Calculated properties

crystal  symmetry  theory  remark  ΔEf [eV per atom]  experiment
zinc-blende MgSe  -  PET-OMat-S (machine-learned potential)  -  -1.3  MgSe (Fm-3m): formation enthalpy -293 kJ/mol (powder, tabulated experimental enthalpy)
Sr5Ta4O15  P-3m1  r2SCAN  -  -3.3  -
BeCdSn2P4  I-4  r2SCAN  -  -0.2  -
HfMo2Al2  P4/mbm  r2SCAN  -  -0.3  -
Na3WO3N  Pmn2_1  r2SCAN  -  -1.8  formation enthalpy -1360 kJ/mol, or -1.76 eV/atom (high-temperature calorimetry)
BaZrO2  P4mm  r2SCAN  -  -3.0  -
Y4Ru3  I-43m  r2SCAN  -  -0.3  -
ZrTa2Mo6  P-31m  HSE06  -  0.0  -
Rb2LiPS4  P-1  r2SCAN+rVV10  -  -1.2  -
Sr2Au3Zn4In  P-4m2  r2SCAN  -  -0.5  -
Fr5CuO2Te  P4/mmm  r2SCAN+D3(BJ)-ATM  -  -1.1  -
Eu2O2(SO4)  C2/c  BEEF-vdW  -  -2.3  -
TiPd3Zn2  P4/mmm  LDA  doubtful: it includes the strain energy of another functional's geometry  -0.6  -
C18H22Cl4N6O4Pt  P-1  r2SCAN+rVV10  -  -0.2  -
SrOsAl4  Pmma  r2SCAN  -  -0.4  -
Rb2Cu2STe  Amm2  PET-OMAD-S (machine-learned potential)  -  -0.6  -
AgNb13O33  C2  r2SCAN  -  -2.8  -
Zr8Zn3CdO2  P1  HSE06  -  -0.9  -
Ba2Sr4N3I3  P-3m1  r2SCAN+rVV10  -  -1.3  -
RbRaYWO6  F-43m  r2SCAN  -  -2.9  -
MgBe3B2N2  R3m  r2SCAN  -  -0.8  -
Zr3Rh  Pm-3n  PBEsol  -  -0.3  -
Sc3NiAl3Si2  P-62m  r2SCAN  -  -0.8  -
Sc4Ag2In5  P2/m  r2SCAN  -  -0.4  -